Simulation summary

Q: What does DFT (PBEsol) give for MgCd2ZnTe4 [R3m]?
A: The average volume per atom is 32 Å^3/atom.

Q: What does PET-OMat-S (machine-learned potential) give for rock-salt PbTe (under uniaxial strain of +1.5% in the [110] direction)?
A: The average volume per atom is 36 Å^3/atom.
When unstrained PbTe (Fm-3m) is measured, the volume is 29.18 Å³/atom (diffraction).

Task: estimate the DFT (LDA) result for Sn7C (tin carbide) [Pmm2, No. 25].
Answer: average volume per atom 28 Å^3/atom

Q: What does DFT (r2SCAN) give for the Ba-Sr-Al-Sn compound Ba2Sr3Al5Sn [P-6m2, No. 187]?
A: The average volume per atom is 30 Å^3/atom.

Task: estimate the DFT (r2SCAN) result for CaScAlSiO6 [C2, No. 5].
Answer: average volume per atom 12 Å^3/atom

Task: estimate the DFT (r2SCAN) result for BaZnBe2(BO3)2F2 [P-3, No. 147].
Answer: average volume per atom 10 Å^3/atom

Task: estimate the r2SCAN+rVV10 result for CuSeS3 [P21].
Answer: average volume per atom 20 Å^3/atom

Task: estimate the DFT (r2SCAN) result for NiAs-type CrTe [P6_3/mmc, No. 194].
Answer: average volume per atom 24 Å^3/atom
Measurements on it find a volume of 21.31 Å³/atom (diffraction).

Task: estimate the HSE06+D3 result for Zn2TeSe [R3m].
Answer: average volume per atom 25 Å^3/atom

Task: estimate the DFT (r2SCAN) result for Cd2Sc2O5 [C2/m].
Answer: average volume per atom 13 Å^3/atom

Task: estimate the r2SCAN+rVV10 result for Ba2RhGe (barium rhodium germanide) [R3m, No. 160].
Answer: average volume per atom 36 Å^3/atom

Q: What does DFT (r2SCAN) give for the Y-Mg-Al compound Y3MgAl8 [P3m1, No. 156]?
A: The average volume per atom is 20 Å^3/atom.

Q: What does DFT (r2SCAN) give for the Zr-Zn-Bi compound Zr10Zn3Bi3 [P-62m, No. 189]?
A: The average volume per atom is 22 Å^3/atom.

Q: What does r2SCAN+rVV10 give for NpSbTe [P4/nmm]?
A: The average volume per atom is 29 Å^3/atom.

Q: What does rev-vdW-DF2 give for ordered Zr0.25Ti0.75Se3 [Cm, No. 8] (under uniaxial strain of -1% in the [100] direction)?
A: The average volume per atom is 22 Å^3/atom.

Task: estimate the DFT (r2SCAN) result for C14 Laves phase YbCd2.
Answer: average volume per atom 24 Å^3/atom